Computed values

[PBEsol] C16 Zr₂Ni (I4/mcm, No. 140): average volume per atom = 17.7 Å^3/atom [experiment: volume = 18.32 Å³/atom (diffraction)]
[r2SCAN] Pb₆S₂SeTe₃ (C2/m, No. 12), -0.75% biaxial strain in the (001) plane: average volume per atom = 30.8 Å^3/atom
[PET-OMAD-S (machine-learned potential)] RuGe (Pm3̄m, No. 221): average volume per atom = 13.5 Å^3/atom
[r2SCAN+D3(BJ)] MgCu₂F₁₂ (P4̄m2, No. 115): average volume per atom = 12.7 Å^3/atom
[r2SCAN] MgNbO₃ (P1̄, No. 2): average volume per atom = 11.1 Å^3/atom
[r2SCAN] Y₃Rh₉Ga₃Si₂ (P6̄2m, No. 189): average volume per atom = 15.7 Å^3/atom
[PBEsol] NbAu₅ (Cmmm, No. 65): average volume per atom = 17.1 Å^3/atom
[r2SCAN] La₂Pd₄InSn₃ (P4̄m2, No. 115): average volume per atom = 22.7 Å^3/atom